{"compound": "Cr3Co13", "space_group": "Amm2, No. 38", "method": "r2SCAN + SOC", "spin magnetisation [T]": 1.26}
{"compound": "CoPt2", "space_group": "I4/mmm", "method": "r2SCAN + SOC", "spin magnetisation [T]": 0.77}
{"compound": "SrFe2Rh3", "space_group": "P6/mmm", "method": "r2SCAN + SOC", "spin magnetisation [T]": 0.90}
{"compound": "Cr3N2", "space_group": "R-3c, No. 167", "method": "r2SCAN + SOC", "spin magnetisation [T]": 0.51}
{"compound": "LaCoP", "space_group": "I41md", "method": "r2SCAN + SOC", "spin magnetisation [T]": 0.20}
{"compound": "kosmochlor (NaCrSi2O6)", "method": "r2SCAN + SOC", "spin magnetisation [T]": 0.33}
{"compound": "Ni12Cu3Zn", "space_group": "P4/mmm", "method": "r2SCAN + SOC", "spin magnetisation [T]": 0.44}
{"compound": "Ni6IrPt", "space_group": "P4/mmm, No. 123", "method": "r2SCAN + SOC", "spin magnetisation [T]": 0.80}
{"compound": "Mn2Pd6B", "space_group": "P4/mmm, No. 123", "method": "r2SCAN + SOC", "spin magnetisation [T]": 0.83}
{"compound": "CaCo2In3", "space_group": "Cmcm, No. 63", "method": "r2SCAN + SOC", "spin magnetisation [T]": 0.30}
{"compound": "MnGe", "space_group": "P6/mmm, No. 191", "method": "r2SCAN + SOC", "spin magnetisation [T]": 0.85, "measured": "MnGe (cubic B20 (FeSi type), P213): saturation moment per atom = 1 μB (ceramic, high-field magnetisation)"}
{"compound": "Mn2Co4GaSi", "space_group": "R-3m, No. 166", "method": "r2SCAN + SOC", "spin magnetisation [T]": 1.20}